Simulation summary

MnCl in P-3m1 by r²SCAN+U+rVV10 -> density 3.46 g/cm^3
AlB2-type ScB2 in P6/mmm, at 5 GPa by DFT (LDA) -> DOS within ~0.2 eV of E_F 0.300 states/eV per atom, mean carrier speed at the Fermi energy 6.098 10⁵ m/s
Sr₃Sn₂GeTe₆ in Pm by hybrid DFT (HSE06) -> calculated minimum direct band gap 1.12 eV
Ni2SeTe in R3m, sheet, 2 layers by PBE+D3(BJ) -> cleaving energy 0.81 J/m^2
YPd₂Tl in Fm-3m by DFT (r2SCAN) -> modulus of rigidity 30 GPa, elastic modulus 83 GPa
LiPtAl2 in Fm-3m by PET-OMAD-S (machine-learned potential) -> average volume per atom 13.8 Å^3/atom [lab value: volume = 13.44 Å³/atom (diffraction)]
elpasolite Cs₂NaLaF₆ by DD-r²SCANH with spin-orbit coupling -> calculated band gap E_g 11.87 eV
SrNbO3 in Fd-3m by DFT (r2SCAN) -> density 5.12 g/cm^3, ΔE vs. competing phases 221 meV per atom, E_coh 6.22 eV atom⁻¹, electronic DOS g(E_F) 0.57 per eV per atom
SrNi2Pd3 in P6/mmm by a learned potential, on a structure that the potential relaxed and DFT didn't -> V_MLIP (MLIP-relaxed geometry, not DFT-relaxed) 16.86 Å^3/atom, ΔE_f with both energy and relaxation from an ML potential instead of DFT -0.241 eV atom⁻¹, MLIP energy above competing phases (MLIP-relaxed structure, no DFT relaxation) 105 meV per atom
SbSeI in Pnma by r²SCAN+rVV10 -> average volume per atom 33.9 Å^3/atom [lab value: volume = 31.15 Å³/atom (diffraction)]
ZnSn₃O₄ in I4mm, two-dimensional (2D) nanosheet, 2 layers by r²SCAN+D3(BJ) -> cleaving energy 0.47 J/m^2
Tl₂NiMnO₆ in R3, double counting: following, kelvin: 600 by PBEsol+DMFT at 600 K, paramagnetic -> energy gap from paramagnetic DMFT 1.7 eV, largest long-lived local moment along one axis in paramagnetic DMFT 3.0 μ_B, largest instantaneous local magnetic moment along one axis from DMFT 3.16 μ_B
Mn₂VGa in Fm-3m by DFT (r2SCAN) -> calculated band gap E_g 0.00 eV
SrMgTiO₄ in Pnma by DFT (r2SCAN) -> density 4.52 g/cm^3, E_coh 5.95 eV atom⁻¹
VHfSi₂ in Pmmm by PET-MAD-S 1.6 (machine-learned potential) -> polycrystalline shear modulus in the Voigt-Reuss-Hill approximation 59.12 GPa, isotropic Young's modulus in the Voigt–Reuss–Hill (VRH) scheme 155.1 GPa, Poisson's ratio (Voigt–Reuss–Hill average) 0.311, polycrystalline longitudinal sound velocity 5.251 km/s, aggregate shear-wave velocity V_S 2.748 km/s, Debye temperature derived from elastic moduli 369.9 K
PbTi₂SiO₆ in P4mm by DFT (r2SCAN) (remark: doubtful: the gap is so narrow that the bands may be inverted) -> CBM effective mass 1.75 m0
β-NaFeO2-type LiInS₂ by DFT-PBE -> calculated minimum direct band gap 2.20 eV [lab value: band gap = 3.57 eV (orthorhombic)]
KTaW2O9 in Cm by DFT (r2SCAN) -> formation enthalpy -2.53 eV atom⁻¹
NbMo2CN2 in P-6m2 by DFT-PBEsol -> calculated band gap E_g 0.00 eV
TaS₂, two-dimensional (2D) nanosheet, two layers, parallel, S over Ta by r²SCAN+D3(BJ) -> DOS within ~0.2 eV of E_F 0.504 states/eV per atom, bilayer binding energy 0.413 J/m^2
La₉Hg₃N₄ in P4/mmm, no spin by DFT (r2SCAN) -> density 7.88 g/cm^3, E_coh 4.41 eV atom⁻¹, electronic DOS g(E_F) 0.70 per eV per atom
GeAsH in R3m by DFT-PBEsol -> calculated band gap E_g 1.65 eV
TaO₂Te in P2₁/m by DFT (r2SCAN) -> density 7.12 g/cm^3, E_coh 6.12 eV atom⁻¹
B2 TiRu in Pm-3m, at 6 GPa by DFT (r2SCAN) -> average volume per atom 14.1 Å^3/atom [lab value: TiRu (Pm-3m) at ambient pressure: volume = 14.47 Å³/atom (diffraction)]
RbAlMo₂O₈ in P-3m1 by DFT (r2SCAN) -> density 3.58 g/cm^3, ΔE vs. competing phases -19 meV per atom, E_coh 5.64 eV atom⁻¹
CoGa₂ in P4/mmm by DFT (r2SCAN) -> average volume per atom 14.0 Å^3/atom
Ca₂Cl₃F in Pn-3m by DFT-PBEsol -> formation enthalpy -2.66 eV atom⁻¹
RhPbP in P4/nmm by DFT (r2SCAN) -> calculated band gap E_g 0.00 eV
Na₂MgF₄ in I4/mmm by DFT (r2SCAN) -> average volume per atom 12.5 Å^3/atom
Li₂MnTeO₆ in R-3 by DFT (r2SCAN) -> average volume per atom 10.3 Å^3/atom
B11 TiCu, +1% biaxial strain in the (001) plane by EAM (force field) -> average volume per atom 14.9 Å^3/atom [lab value: unstrained TiCu (P4/nmm): volume = 14.22 Å³/atom (diffraction)]
WVN in R3m by DFT (LDA) -> formation enthalpy -0.91 eV atom⁻¹